| crystal | symmetry | case | functional | remark | result | measured |
|---|---|---|---|---|---|---|
| Ti(101̄1) contact to 1L-HfSe₂ | - | - | r2SCAN+rVV10 | the sheet didn't stay whole | work of separation without relaxation 2.88 J m-2; vertical distance between the monolayer and the surface 1.88 Å; contact work function 4.24 eV; sheet-induced vacuum level shift 0.574 eV | - |
| Cd₅TeS₄ | I4̄, No. 82 | temperature: 600, bands: hse06, carriers: electrons, doping: 19 | AMSET without the carriers' screening of phonons (r2SCAN's bands fitted to HSE06's, with spin-orbit coupling) | - | AMSET-calculated electron mobility μe at 600 K 103 cm2/V·s; AMSET-calculated n-type mobility at 600 K along the axis with the second-highest mobility 104 cm2/V·s; polar optical phonon (POP) fraction of intrinsic electron scattering at 600 K 96 %; polar optical phonon scattering rate of electrons in the pure crystal at 600 K 98.5 per ps; electron mobility at n = 10¹⁹ cm⁻³ and 600 K (AMSET) 80 cm2/V·s; n-type electrical conductivity from AMSET at a carrier density of 10¹⁹ cm⁻³ and T = 600 K 127 S/cm | - |
| AlGaB₂N₄ | Amm2, No. 38 | - | GGA-PBEsol | - | lowest optical-branch frequency at the BZ center (negative for an imaginary mode) 196.7 cm-1; average high-frequency dielectric constant 5.159; isotropic average of the lattice thermal conductivity tensor at 300 K 76.45 W/m·K; average lattice thermal conductivity of the isotopically pure crystal at 300 K 81.26 W/m·K; n∞ (orientational average) 2.271 | - |
| Ti3MnN | Pm-3m | - | r²SCAN | - | bulk modulus 163 GPa | - |
| GeRuS | Pmn21 | - | r²SCAN | without LO-TO splitting | ω_max(Γ) 413 cm-1 | - |
| BaLiKH₄ | Cmcm, No. 63 | - | r²SCAN | - | Li–H nearest-neighbor distance 2.00 Å; Ba–H nearest-neighbor distance 2.68 Å; K–H nearest-neighbor distance 2.81 Å | - |
| Ba6IrP2Br3 | C2/m | - | r2SCAN+rVV10 | - | V/N 35.7 A^3/atom | - |
| Cu2AlBSe4 | I-4 | Eu on Cu's site, site 2c at 0 0.5 0.25 | r2SCAN with HSE06 band edges | further charges may be stable | (+1/0) CTL above the VBM 2.26 eV; (+1/0) CTL below the CBM 0.38 eV | - |
| Ga₆V₂Hf₃ | Pmmn, No. 59 | - | r²SCAN | - | density of states at the Fermi level 0.41 per eV per atom | - |
| Ir₄TiY₂Ge₃ | P4̄m2, No. 115 | - | r²SCAN | - | average net Bader charge per Y atom 1.81 e; average net Bader charge per Ti atom 1.43 e; average net Bader charge per Ir atom -1.36 e; average net Bader charge per Ge atom 0.13 e | - |
| C₂₂H₁₆O₂ | Pc, No. 7 | - | HSE06 | - | calculated E_gap 2.97 eV | - |
| B₆P(011̄2) [R3̄m]/AlGaN₂(010) [Pmc2₁] [wurtzite (10-10)] | - | - | r2SCAN+rVV10 | - | work of separation per unit area 2.77 J m-2; minimum atom–atom distance between film and substrate 1.55 Å; interface dipole 0.71 eV | - |
| Pt₆Ca₂AsP | Pmmn, No. 59 | - | r²SCAN | - | reflectance at 450 nm 53 %; reflectance at 550 nm 51 %; reflectance at 633 nm 52 %; reflectance at 650 nm 53 % | - |
| ZnVLa₂N | P4/mmm, No. 123 | - | r²SCAN | - | absolute value of the nuclear quadrupole coupling constant of vanadium 19.8 MHz; highest nuclear quadrupole resonance frequency of vanadium 4.24 MHz; principal component of the electric field gradient at the zinc site 1.08 ×10²¹ V/m²; EFG asymmetry parameter η at the Zn site 0.00; absolute value of the nuclear quadrupole coupling constant of zinc 3.19 MHz; highest nuclear quadrupole resonance frequency of zinc 0.956 MHz | - |
| C8H7Cl4N2O2 | P21/m | at 3 GPa | rVV10 | without LO-TO splitting | ω_max(Γ) 3425 cm-1 | - |
| Mn₃VZr₂ | P6₃/mmc, No. 194 | - | r²SCAN | - | shear modulus 62 GPa; tensile modulus 147 GPa | - |
| Mg2ZrPd9 | P4/mmm | - | r²SCAN | - | avg. Im ε_inter for λ from 800 to 2500 nm 25 | - |
| Th₂LaLiN₄ | Cmcm, No. 63 | - | r²SCAN | - | energy above the ground-state hull 3 meV atom⁻¹; cohesive energy per atom 6.13 eV atom⁻¹; density ρ 8.59 g cm⁻³; formation enthalpy with spin-orbit coupling -1.567 eV atom⁻¹ | - |
| rutile SnO₂ | - | substitutional Al impurity at the Sn site | PBE0 | - | (+1/0) CTL above the VBM 0.67 eV; (0/−1) CTL above the VBM 1.14 eV | - |
| Cd₂CaTl₃F₉ | P3̄m1, No. 164 | - | r²SCAN | - | average net Bader charge per Tl atom 0.88 e; average net Bader charge per Ca atom 1.66 e; average net Bader charge per Cd atom 1.49 e; average net Bader charge per F atom -0.81 e | - |
| MoWSe₄ | P6̄m2, No. 187 | ordered P6̄m2 structure with 50% unlike-atom pairs | mBEEF | doubtful: it includes the strain energy of another functional's geometry | relative energy vs. the P6̄m2 ordering with 0% heteroatomic pairs -2.008 meV atom⁻¹ | - |
| Pb₆SSe₂Te₃ | C2/m, No. 12 | - | r²SCAN | - | V/N 31.5 A^3/atom | - |
| Ga₂ZnTe₃S | P1, No. 1 | - | r2SCAN with spin–orbit coupling | - | equilibrium electron-hole pair density of the undoped crystal at 900 K 1.3e+16 cm⁻³ | - |
| Li₂BrCl | P3m1, No. 156 | - | r2SCAN shifted to the HSE06 gap | - | RI at 589 nm (polarization ⊥ c) 1.64; refractive index nc at 589 nm 1.65 | - |
| zinc-blende AlAs | - | substitutional O impurity at the As site next to a substitutional Te impurity at the As site | HSE06 | the host may rearrange around O_As–Te_As(0) | binding energy of the complex (positive = bound) for (O_As-Te_As)⁰ from O_As⁻¹ + Te_As⁺¹ 0.87 eV | - |
| BaGe₂O₅ | Cmce, No. 64 | Ge-site vacancy, Wyckoff site 8f, x = 0, y = -0.0, z = 0.36, optimal growth conditions for forming this defect | r2SCAN with HSE06 band edges | - | defect formation energy E^f for a mid-gap Fermi level 4.70 eV | - |
| Na3WN3 | Cc | - | r²SCAN | - | V/N 15.2 A^3/atom | volume = 15.37 Å³/atom (293 K, diffraction) |
| wurtzite InSb | P6₃mc, No. 186 | - | the study of doping limits (r2SCAN+rVV10, against HSE06's band edges) | - | n-type pinning energy below the CBM -0.71 eV; p-type pinning level E_pin − E_VBM -0.77 eV; min(n-type doping limit below CBM, p-type doping limit above VBM) -0.77 eV | - |
| TaAs | Pnma, No. 62 | - | HSE06 | - | calculated E_gap 0.00 eV | - |
| CsCoS₂O₈ | P1̄, No. 2 | - | r2SCAN+U | - | first-order pressure coefficient of the electronic gap -4.7 meV/GPa; calculated hydrostatic deformation potential of the gap (dE_g/dlnV) 0.14 eV; calculated slope of the minimum direct gap vs. ln(V/V0) 0.16 eV; relative change in magnetic moment per unit volumetric strain, (dM/M)/(dV/V) -0.02; bulk modulus of elasticity 29.2 GPa | - |
| SiH₂Br₂ | C2/c, No. 15 | 6 GPa | HSE06+D3 | - | calculated min. direct gap 5.809 eV | - |
| Bi2HgO4 | C2/m | - | r2SCAN+rVV10 | - | hole effective mass at 10° from the normal to the bc plane 0.95 m0; hole effective mass along the b axis 1.4 m0; hole effective mass mh* at 10° from [001] 1.5 m0 | - |